Compound & Symmetry & Case & Theory & Remark & Result & experiment \\
\hline
In$_3$GaSe$_2$S$_2$ & Cm & - & HSE06+D3 & doubtful: it relaxed to a cell whose proportions differ from the given one's by over 8% & V/N 26 Å³ per atom & - \\
MgTi$_2$O$_5$ (magnesium dititanate) & Cmc2$_1$ & valence-band holes & HSE06 + spin-orbit coupling & - & thermoelectric power at 900 K and a carrier density of 1e+18 cm⁻³ 834 uV/K; thermoelectric power at 900 K and a carrier density of 1e+19 cm⁻³ 636 uV/K; thermoelectric power at 900 K and a carrier density of 1e+20 cm⁻³ 438 uV/K; thermoelectric power at 900 K and a carrier density of 1e+21 cm⁻³ 244 uV/K & - \\
La2AuCu & Pmc21 & - & HSEsol & - & calculated electronic band gap 0.0 eV & - \\
melt-quenched amorphous indium-oxygen (40 at.% In and 60 at.% O) & - & Cu$_\text{i}$ defect & hybrid DFT (HSE06) & this method missed its lab check; a learned potential made the glass & 1σ site-to-site variation in the vertical trap level above E$_V$, charge state change +3 to +2 0.10 eV; 1σ site-to-site variation in the vertical trap level above E$_V$, charge state change +1 to +2 0.48 eV & - \\
CuMg$_2$AlSe$_4$ & I$\bar{4}$2m & H$_\text{i}$ defect, in the growth that favours it most & r2SCAN with HSE06 band edges & - & energy of defect formation with the Fermi level at the gap centre 1.89 eV & - \\
Mg$_2$AsN$_3$ & Cmce & - & DSH & - & calculated electronic band gap 3.6 eV & - \\
K$_5$Te$_3$ & I4/m & CB electrons & HSE06 + spin-orbit coupling & - & thermoelectric power at 900 K and a carrier density of 1e+18 cm⁻³ -426 uV/K; thermoelectric power at 900 K and a carrier density of 1e+19 cm⁻³ -375 uV/K; thermoelectric power at 900 K and a carrier density of 1e+20 cm⁻³ -193 uV/K & - \\
Hf$_3$Mn$_2$In & P4/mmm & - & DFT (r2SCAN) & - & reflectance at a wavelength of 450 nm 54 %; reflectance at a wavelength of 550 nm 54 %; reflectance at a wavelength of 633 nm 52 %; reflectance at a wavelength of 650 nm 52 % & - \\
Y$_3$BiO$_7$ & Cmcm & valence-band holes & r2SCAN + spin-orbit coupling & - & thermoelectric power at 600 K and a carrier density of 1e+18 cm⁻³ 692 uV/K; thermoelectric power at 600 K and a carrier density of 1e+19 cm⁻³ 494 uV/K; thermoelectric power at 600 K and a carrier density of 1e+20 cm⁻³ 299 uV/K; thermoelectric power at 600 K and a carrier density of 1e+21 cm⁻³ 126 uV/K & - \\
YNi$_2$Au$_3$ & Cm & - & DFT (r2SCAN) & - & enthalpy of formation -0.5 eV/atom & - \\
Ba$_2$Si (dibarium silicide) & Pnma & P$_\text{Si}$ defect, in the growth that favours it most & r2SCAN with HSE06 band edges & further charges may be stable & energy of defect formation with the Fermi level at the gap centre -0.05 eV & - \\
TiMn$_2$ & P6$_3$/mmc & - & optB88-vdW & - & enthalpy of formation -0.3 eV/atom & formation enthalpy = -86.75 kJ/mol (298 K, drop calorimetry) \\
Ba$_{14}$Sn$_3$As$_{12}$ & R3 & - & r2SCAN+rVV10 & - & V/N 34 Å³ per atom & - \\
LuV2 & P6/mmm & on the lattice of UV2 & DFT (PBEsol) & - & mean distance to the closest neighbouring atom 2.489 Å; mean distance between the lutetium site and the 2 closest atoms 2.489 Å & - \\
C$_6$H$_4$S$_4$ & P2$_1$/c & - & r2SCAN+rVV10 & - & nearest-neighbour C–H distance 1.08 Å; nearest-neighbour spacing d(C–C) 1.34 Å; nearest-neighbour C–S distance 1.74 Å & - \\
Se$_2$S & C2 & at 300 K & r2SCAN+rVV10 & - & phonon frequency below which 50% of the heat is carried 43 cm⁻¹; phonon frequency below which 90% of the heat is carried 93 cm⁻¹ & - \\